| Compound | Space group | Case | expt. | Theory | Result |
|---|---|---|---|---|---|
| cubic zinc telluride (ZnTe) | F-43m | - | linear thermal expansion coefficient = 8.4 10⁻⁶/K (zincblende, 300 K), Grüneisen parameter = 0.07 (zincblende, low-temperature limit, from thermal expansion), heat capacity = 51 J/(mol K) (sphalerite, 298 K), standard entropy = 18.68 cal/(mol K) (zincblende, 298 K) | DFT (PBEsol) | direction-averaged CLTE at 300 K 7.846 ppm/°C; Grüneisen γ(300 K) 0.835; heat capacity at constant pressure (300 K) 48.36 J/(mol K); S(298.15 K) 81.96 J/(mol K) |
| rock-salt potassium iodide (KI) | - | - | linear thermal expansion coefficient = 43 10⁻⁶/K (rock-salt), Grüneisen parameter = 1.58 (expansion), heat capacity = 52.9 J/(mol K) (298.15 K, evaluated compilation), standard entropy = 106.3 J/(mol K) (cubic, 298 K) | DFT (PBEsol) | direction-averaged CLTE at 300 K 40.12 ppm/°C; Grüneisen γ(300 K) 1.591; heat capacity at constant pressure (300 K) 52.08 J/(mol K); S(298.15 K) 106.02 J/(mol K) |
| ScAlN2 | R3m | - | - | DFT (PBEsol) | lowest zone-center optical phonon frequency (negative if imaginary) 161.7 cm-1; direction-averaged CLTE at 300 K 3.666 ppm/°C; linear thermal expansion coefficient perpendicular to the c axis at 300 K 4.435 ppm/°C; CTE ∥ c at 300 K 2.128 ppm/°C; Grüneisen γ(300 K) 0.785; heat capacity at constant pressure (300 K) 69.40 J/(mol K) |
| B2 cesium chloride (CsCl) | - | at 3 GPa | CsCl (CsCl structure, Pm-3m) at ambient pressure: heat capacity = 52.46 J/(mol K) (299 K); CsCl (CsCl type, Pm-3m) at ambient pressure: electronic permittivity = 2.6 (infrared reflectivity oscillator fit); CsCl (Pm-3m) at ambient pressure: linear thermal expansion coefficient = 53 10⁻⁶/K, Grüneisen parameter = 1.97 (expansion), standard entropy = 101 J/(mol K) (298.15 K, evaluated compilation); CsCl (cubic, Pm-3m) at ambient pressure: refractive index = 1.626 (at 1000 nm) | DFT (PBEsol) | mean electronic dielectric constant ε<sub>∞</sub> 3.231; direction-averaged CLTE at 300 K 24.88 ppm/°C; Grüneisen γ(300 K) 1.856; heat capacity at constant pressure (300 K) 50.74 J/(mol K); S(298.15 K) 90.14 J/(mol K); polarization-averaged long-wavelength refractive index 1.797 |
| half-Heusler HfCoSb | F-43m | element: Sb | - | r2SCAN, harmonic | high-to-low edge ratio of the lowest-lying vibrational band gap at the r2SCAN level (1 if no gap opens) 1.04; ZPVE (r²SCAN) 32.3 meV/atom; r2SCAN vibrational entropy at 298 K 95.7 J/(mol K); harmonic vibrational heat capacity at 298 K calculated with r2SCAN 70.2 J/(mol K); average vibrational frequency of Sb (r2SCAN) 163 cm-1; r2SCAN rms vibrational amplitude of Sb per Cartesian direction at 298 K 0.06 Å |
| tetragonal SrPbW<sub>2</sub>O<sub>8</sub> | I-4 | - | - | DFT (PBEsol) | mean electronic dielectric constant ε<sub>∞</sub> 4.368; direction-averaged CLTE at 300 K 12.68 ppm/°C; Grüneisen γ(300 K) 1.251; heat capacity at constant pressure (300 K) 236.6 J/(mol K); S(298.15 K) 306.8 J/(mol K); polarization-averaged long-wavelength refractive index 2.090 |
| stishovite (silicon dioxide) (SiO2) | P4<sub>2</sub>/mnm | - | linear thermal expansion coefficient = 7.8 10⁻⁶/K (stishovite, along a, 300 K), linear thermal expansion coefficient = 8 10⁻⁶/K (stishovite, along a, 291 to 773 K), linear thermal expansion coefficient = 4.1 10⁻⁶/K (stishovite, along c, 298 to 673 K), Grüneisen parameter = 1.6 (stishovite, zero-pressure value, from shock and thermal expansion data), heat capacity = 42.2 J/(mol K) (stishovite, 298 K, assessed from experimental data) | DFT-LDA | lowest zone-center optical phonon frequency (negative if imaginary) 216.9 cm-1; direction-averaged CLTE at 300 K 3.675 ppm/°C; linear thermal expansion coefficient perpendicular to the c axis at 300 K 4.449 ppm/°C; CTE ∥ c at 300 K 2.127 ppm/°C; Grüneisen γ(300 K) 1.147; heat capacity at constant pressure (300 K) 41.52 J/(mol K) |
| hexagonal Ca<sub>3</sub>SbN | P6<sub>3</sub>/mmc | temperature: 300 | - | self-consistent phonons (a learned potential corrected by r2SCAN, on DFT's structure as the potential relaxed it when warm) | lattice vibrational entropy at T = 300 K (SCPH, ML force field corrected to r2SCAN) 150.5 J/(mol K); onset temperature of phonon stability (SCPH, ML potential corrected to r²SCAN) 0.0 K |
| cubic barium tin oxide (BaSnO3) | Pm-3m | at 10 GPa | BaSnO3 (cubic, Pm-3m) at ambient pressure: linear thermal expansion coefficient = 9.3 10⁻⁶/K (ceramic, 273 to 593 K) | DFT (PBEsol) | lowest zone-center optical phonon frequency (negative if imaginary) 144.6 cm-1; direction-averaged CLTE at 300 K 6.505 ppm/°C; Grüneisen γ(300 K) 1.539; heat capacity at constant pressure (300 K) 102.15 J/(mol K); S(298.15 K) 116.60 J/(mol K) |
| orthorhombic Na<sub>3</sub>Dy(BO<sub>3</sub>)<sub>2</sub> | P2<sub>1</sub>2<sub>1</sub>2<sub>1</sub> | - | - | r2SCAN, quasi-harmonic to first order, at constant pressure, with the electrons' part, if any | C<sub>P</sub> (r²SCAN, T = 300 K) 214 J/(mol K) |
| Sr2CdAs2 | Cmc21 | element: Sr | - | PET-OMAD, harmonic (on a structure that the potential relaxed and DFT didn't) | upper-to-lower edge frequency ratio of the lowest phonon band gap (machine-learning potential, 1 if no gap) 1; MLIP zero-point energy E<sub>ZPE</sub> 21.9 meV/atom; vibrational entropy at 298 K from a machine-learning potential 207.5 J/(mol K); harmonic vibrational heat capacity at T = 298 K using a machine-learning force field (MLFF) 121.0 J/(mol K); Sr-projected average phonon frequency ⟨ω⟩ (ML potential) 110 cm-1; one-dimensional root-mean-square displacement of strontium at 298 K (MLIP) 0.111 Å |
| tetragonal Sc<sub>2</sub>GaN<sub>3</sub> | I4/mmm | - | - | PET-OMAD-S (machine-learned potential) | S(298.15 K) 108.06 J/(mol K) |